Crystal  Space group  System  Method  Remark  Result  observed
non-crystalline Si–B (89 at.% Si and 11 at.% B, density 2.267 g/cm³)  -  -  r2SCAN+rVV10  a learned potential made the glass; this method failed its lab check; its conductivities tend to be low  Allen–Feldman (AF) thermal conductivity at room temperature 0.756 W m⁻¹ K⁻¹; 300 K thermal diffusivity 0.440 mm²/s  -
Ag3Cu  P4/mmm  -  optB86b-vdW  -  calculated Eg 0.0 eV  -
Zn2ScTi2TaO10  Pbcm  (001) slab  r2SCAN  -  surface energy per unit area 1.0 J/m^2  -
K3Zn2F7  I4/mmm  Vac_{F} center, Wyckoff position 2b at (0, 0, 0.5), most favourable chemical potential limit for the defect  r2SCAN with HSE06 band edges  -  formation energy at the VBM for charge state +1 -3.26 eV; formation energy at the VBM for charge state 0 1.92 eV; formation energy at the VBM for charge state -1 6.50 eV  -
α-Na2S2  P-62m  hole carriers  r2SCAN with spin–orbit coupling  The undoped crystal's own electrons and holes change the coefficient by 10 μV/K or more up to 10¹⁸ per cm³ at 900 K, and the second set's often at heavier doping and lower temperature too. Those values hang on the gap, and on giving electrons and holes the same relaxation time. r2SCAN usually makes a gap too narrow. HSE06 gives these bands a gap of 1.89 eV  peak τ-scaled power factor σS²/τ at room temperature 11 ×10¹⁰ W/(m K² s); peak τ-scaled power factor σS²/τ at 600 K 33 ×10¹⁰ W/(m K² s); peak τ-scaled power factor σS²/τ at 900 K 54 ×10¹⁰ W/(m K² s)  -
Mg15Zr  P-6m2  -  r2SCAN  -  Im ε_inter at ħω = 0.5 eV 141; Im ε_inter at ħω = 0.75 eV 107; Im ε_inter at ħω = 1 eV 74; Im ε_inter at ħω = 1.25 eV 48; Im ε_inter at ħω = 1.5 eV 36; Im ε_inter at ħω = 2 eV 17  -
ordered In0.5Al0.5N  P-4m2  at 6 GPa  HSE06@PBE  -  calculated lowest direct bandgap 2.432 eV  In0.5Al0.5N (alloy, wurtzite, P63mc): optical gap 2.56 eV (film, sputtered on sapphire, degenerate n-type 10^20-10^21 cm-3, Burstein-Moss shifted)
MnPtSi  Pnma  -  r2SCAN with spin–orbit coupling  -  spin-only saturation magnetization μ₀M_s 0.94 T  saturation moment per atom 0.9667 μB (powder, in a saturating field, 1.8 K, SQUID magnetometry)
Ca2MnHfO6  P21/c  -  r2SCAN+U  -  electron effective mass 0.84 m_0  -
As2Se2S  C2/m  holes  HSE06 with spin–orbit coupling  -  thermopower S with 1e+18 carriers/cm³ at room temperature 524 μV K⁻¹; thermopower S with 1e+19 carriers/cm³ at room temperature 328 μV K⁻¹; thermopower S with 1e+20 carriers/cm³ at room temperature 156 μV K⁻¹; thermopower S with 1e+21 carriers/cm³ at room temperature 48 μV K⁻¹  -
wurtzite ZnO  P63mc  nearest-neighbor S_{O}–N_{O} pair  PBE0  N_O–S_O can rearrange into a lower defect  binding energy Eb for N_{O}^2+ + S_{O}^0 ⇌ (N_{O}–S_{O})^2+ (energy released on pairing) 1.07 eV; binding energy Eb for N_{O}^+ + S_{O}^0 ⇌ (N_{O}–S_{O})^+ (energy released on pairing) 0.82 eV; binding energy Eb for N_{O}^0 + S_{O}^0 ⇌ (N_{O}–S_{O})^0 (energy released on pairing) 0.23 eV; binding energy Eb for N_{O}^- + S_{O}^0 ⇌ (N_{O}–S_{O})^- (energy released on pairing) 0.01 eV  -
Ag2InGeSe4  Pmn21  -  r2SCAN+rVV10  -  plasma frequency ωp 2.78 eV; vF,rms 7.02 ×10⁵ m/s; product of resistivity and mean free path 45.0 ×10⁻¹⁶ Ω m²; minimum plasma energy ħω_p 0.43 eV; largest principal plasma frequency 4.72 eV; resistivity–mean free path product along the best axis 15.6 ×10⁻¹⁶ Ω m²  -
Sc4Cu3Ag  Pmmm  -  r2SCAN  -  bandwidth of hyperbolic dispersion 0.00 eV; average interband dielectric loss factor ε″ over the 800–2500 nm band 19  -
LiSrVF6  P312  -  HSE06  -  max. abs. magnetic moment per V atom (within atomic spheres) 1.55 μ_B  -
Y2ScZnC  P4/mmm  -  r2SCAN  -  nearest-neighbour Sc–C distance 2.21 Å; nearest-neighbour Y–C distance 2.47 Å; nearest-neighbour Y–Zn distance 3.31 Å  -
CuCrW2O8  C2/c  -  r2SCAN+U shifted to the HSE06 gap  -  calculated absorption onset energy minus bandgap 0.12 eV; direct absorption edge (α = 10 μm⁻¹) 1.89 eV; coefficient of direct absorption for 589 nm light 15 per μm; ideal solar cell efficiency η (thickness L = 0.5 μm, direct absorption) 25.5 %  -
Rb2SnI5  Cm  -  r2SCAN+rVV10  -  nearest-neighbour Sn–I distance 2.85 Å; nearest-neighbour Rb–I distance 3.63 Å  -
Hf3O3N2  Cm  holes  r2SCAN with spin–orbit coupling  -  thermopower S with 1e+18 carriers/cm³ at room temperature 661 μV K⁻¹; thermopower S with 1e+19 carriers/cm³ at room temperature 463 μV K⁻¹; thermopower S with 1e+20 carriers/cm³ at room temperature 273 μV K⁻¹; thermopower S with 1e+21 carriers/cm³ at room temperature 110 μV K⁻¹  -
half-Heusler YPdSb  F-43m  O on Sb's site, in the growth that favours it most  r2SCAN with HSE06 band edges  -  defect formation energy with EF halfway between the VBM and CBM 4.09 eV  -
cubic pyrochlore Y2Ge2O7  -  -  derived from a search for surface states (r2SCAN)  may differ on a face or cut of like energy; a learned potential puts a cut that couldn't be used 0.30 J/m² lower  bulk bandgap retention at the surface with a semilocal functional 72 %  -
NdAuSn  P63mc  -  r2SCAN  -  plasma frequency ωp 1.42 eV; vF,rms 3.35 ×10⁵ m/s; product of resistivity and mean free path 134 ×10⁻¹⁶ Ω m²; minimum plasma energy ħω_p 0.94 eV; largest principal plasma frequency 1.61 eV; resistivity–mean free path product along the best axis 123 ×10⁻¹⁶ Ω m²  -
AgMnF3  Pm-3m  -  PBEsol  -  elastic constant C44 11.59 GPa; maximum site-projected spin moment 4.295 μ_B; VRH Poisson's ratio 0.405; longitudinal sound velocity vl (polycrystalline) 4.467 km s⁻¹; polycrystalline transverse sound velocity 1.788 km s⁻¹; θD from elastic constants 252.4 K  -
cubic perovskite SrSiO3  -  Nb_{Si} center, 1/8 substitution  HSE06  -  calculated maximum bandgap in the neighbourhood of the Fermi energy 2.707 eV; calculated HOMO-LUMO energy gap ΔEHL 1.603 eV; net spin magnetisation per cell 1 μ_B; maximum site-projected spin moment 0.751 μ_B  -
Ca2MnO3  P-3m1  -  r2SCAN+U shifted to the HSE06 gap  -  static refractive index n(0) 1.90; high-frequency dielectric constant ε∞ 3.60; refractive index at 589 nm 1.93; Δn (long-wavelength limit) 0.010; Δn(589 nm) 0.012; νd 38  -